Computed values

Zn₅Ni (P6̄2m) | r²SCAN | E_f -0.12 eV atom⁻¹
Zn₃Si on top of a-ZrO₂ | r2SCAN with HSE06 band edges (remark: a learned potential made the glass; doubtful) | p-type SBH 3.967 eV
BiRu2O6 (P-31m) | r²SCAN | shear modulus 63.3 GPa | Young's modulus 166 GPa | Poisson's coefficient ν 0.31 | calculated density 7.31 g/cm^3 | B 140 GPa | universal elastic anisotropy (AU) 0.59
BaCaCdBi2 (Cmc21) | r2SCAN+rVV10 | average Bader charge of Ba 1.29 e | average Bader charge of Ca 1.38 e | average Bader charge of Cd 0.04 e | average Bader charge of Bi -1.36 e
ZnLiNaTe₂ (P3m1) | r²SCAN | total (electronic + ionic) dielectric constant 11.4
spinel Co3Se4 (Fd-3m) | r²SCAN | phonon contribution to the Helmholtz free energy (T = 50 K) 36 meV per atom | phonon contribution to the Helmholtz free energy (T = 100 K) 34 meV per atom | phonon contribution to the Helmholtz free energy (T = 200 K) 19 meV per atom | phonon contribution to the Helmholtz free energy (T = 298 K) -7 meV per atom | phonon contribution to the Helmholtz free energy (T = 600 K) -126 meV per atom | phonon contribution to the Helmholtz free energy (T = 1000 K) -345 meV per atom
Bi₃Sr (C2/m) | r2SCAN+rVV10 | free-carrier plasma energy without interband screening 3.07 eV | unscreened plasma energy (minimum over polarisation directions) 1.82 eV | ħω of the lowest plasmon 12.15 eV | solar absorptance of an opaque sample 45 % | daylight transmission at 10 nm thickness 18 % | hyperbolic bandwidth 0.00 eV
TmTb₂Li₃Se₆ (C2/m) | r2SCAN shifted to the HSE06 gap | index of refraction at 589 nm for light polarized perpendicular to the ab-plane 2.54 | a-axis refractive index at 589 nm 2.69 | refractive index nb at 589 nm 2.69
Ba2SeH2 (I4/mmm), -1% biaxial strain in the (100) plane | PET-OMat-S+D3(BJ) (machine-learned potential) (remark: without LO-TO splitting) | highest-frequency Γ mode without LO–TO splitting 862 1/cm
anatase TiO2 (I41/amd) | HSE | atomic volume 11.3 Å³ per atom; vs observed: volume 11.36 Å³/atom (diffraction)
Nb3C2 (P4/mbm) | DFT-LDA | atomic volume 11.7 Å³ per atom
AgMoHf₂ (P4/mmm) | HSE | atomic volume 19.2 Å³ per atom
Mg4Nb2O9 (P63/m) | SevenNet-l3i5 (machine-learned potential) | atomic volume 11.5 Å³ per atom; vs observed: Mg4Nb2O9 (P-3c1): volume 10.79 Å³/atom (diffraction)
HgRb₂GeSe₄ (I4̄2m) | DFT-LDA | mh* (harmonic average over directions) 0.621 m₀
SnIn₂SbTe₄ (P2/m) | r2SCAN+rVV10 | density of states at the Fermi energy 0.37 per eV per atom
Sn₆AgNi (R3̄) | r²SCAN | reflectivity at 450 nm 77 % | reflectivity at 550 nm 78 % | reflectivity at 633 nm 79 % | reflectivity at 650 nm 79 %
HgAg₂SCl₂ (Cmc2₁) | r2SCAN+rVV10 | electron effective mass for density of states calculations 0.35 m₀ | effective density of states for electrons at T = 300 K 5.2e+18 cm⁻³ | energy offset of the second conduction band from the first 0.79 eV | effective mass of a hole (m*h) 2.3 m₀ | hole density-of-states effective mass 4.6 m₀ | effective density of states for holes at T = 300 K 2.5e+20 cm⁻³
Zn₅Mn₃ (Cmmm) | r²SCAN | net magnetization 0.46 μ_B/atom
Pcca BiGaO3(100) on P21/c TaON(100), fit 2 | r2SCAN+rVV10 | interface separation energy 1.92 J/m2 | shortest interatomic distance across the interface 1.97 Å | interface dipole potential step ΔV -1.22 eV
C₃H₁₀N₂O₂ (Pna2₁) | r2SCAN+rVV10 shifted to the HSE06 gap | optical absorption edge at 1 μm⁻¹ (direct transitions only) 6.67 eV | computed blueshift of the absorption onset from the bandgap 0.36 eV | optical absorption edge at 10 μm⁻¹ (direct transitions only) 7.25 eV | α at 589 nm (direct transitions only) 0.00 per μm | photovoltaic efficiency limit of a 0.5 μm film from direct optical transitions 0.0 %
RhNiScSi₃ (I4/mmm) | r²SCAN | mean Sc Bader volume 10.9 Å³ | mean Ni Bader volume 15.6 Å³ | mean Rh Bader volume 18.5 Å³ | mean Si Bader volume 14.7 Å³
RhNa₂K₃F₉ (C2/m) | r²SCAN | average spin moment per Rh atom including induced moments 1 μB
amorphous gallium-germanium-tellurium-selenium (28 at.% Ga, 29 at.% Ge, 26 at.% Te and 17 at.% Se) | r2SCAN+rVV10 (remark: a learned potential made the glass) | mass density (ρ) 5.186 g/cm^3 | Young's modulus 43.066 GPa | average coordination number 3.397 | average bond length d_avg 2.561 Å | formation energy -0.194 eV atom⁻¹
Cu3Fe4(PO4)6 (P-1) | r2SCAN+U | computed band-gap energy 1.95 eV
La2Cu4Ga3Al (P-4m2) | r²SCAN | 5d-projected local density of states at the Fermi level per eV per lanthanum atom 1.03 | 4f-projected local density of states at the Fermi level per eV per lanthanum atom 0.082 | 3d-projected local density of states at the Fermi level per eV per copper atom 0.15 | 4s-projected local density of states at the Fermi level per eV per gallium atom 0.035 | 4p-projected local density of states at the Fermi level per eV per gallium atom 0.63 | 3p-projected local density of states at the Fermi level per eV per aluminum atom 0.48
TiMn₂S₄ (C2/m) | r²SCAN | conduction-band effective mass 0.78 m₀
TiP-type HfAs, free carriers (electrons) | r2SCAN + spin-orbit coupling (remark: The undoped crystal's own electrons and holes change the coefficient by 10 μV/K or more up to 10²¹ per cm³ at 300 K, up to 10²¹ at 600 K and up to 10²¹ at 900 K, and the second set's often at heavier doping and lower temperature too. Those values hang on the overlap, and on giving electrons and holes the same relaxation time. r2SCAN can close a real gap. HSE06 gives these bands no gap) | peak τ-scaled power factor σS²/τ at 300 K 5.7 ×10¹⁰ W/(m K² s) | peak τ-scaled power factor σS²/τ at 600 K 17 ×10¹⁰ W/(m K² s) | peak τ-scaled power factor σS²/τ at 900 K 24 ×10¹⁰ W/(m K² s)
MgGeP₂ (110)/RbSmS₂ (101̄1) | r2SCAN+rVV10 | interface separation energy 0.48 J/m2 | shortest interatomic distance across the interface 2.25 Å | interface dipole potential step ΔV 1.89 eV
BiSn₂Pt₃ (Cmcm) | r²SCAN | atomic volume 21.2 Å³ per atom
Sr3Pd4Ge2 (C2/m) | r²SCAN | elastic constant C44 26.4 GPa | elastic constant C55 21.8 GPa | elastic constant C66 10.2 GPa | elastic constant C15 -6.2 GPa | elastic constant C25 -11.1 GPa | elastic constant C35 4.7 GPa
Mn2TaAl (Fm-3m) | r²SCAN | shortest Mn–Al bond length 2.66 Å | shortest Mn–Ta bond length 2.66 Å
Pb₂K₂Te₂Se (C2/m) | r2SCAN+rVV10 shifted to the HSE06 gap | computed blueshift of the absorption onset from the bandgap 0.26 eV | optical absorption edge at 10 μm⁻¹ (direct transitions only) 1.97 eV | α at 589 nm (direct transitions only) 23 per μm | photovoltaic efficiency limit of a 0.5 μm film from direct optical transitions 25.2 %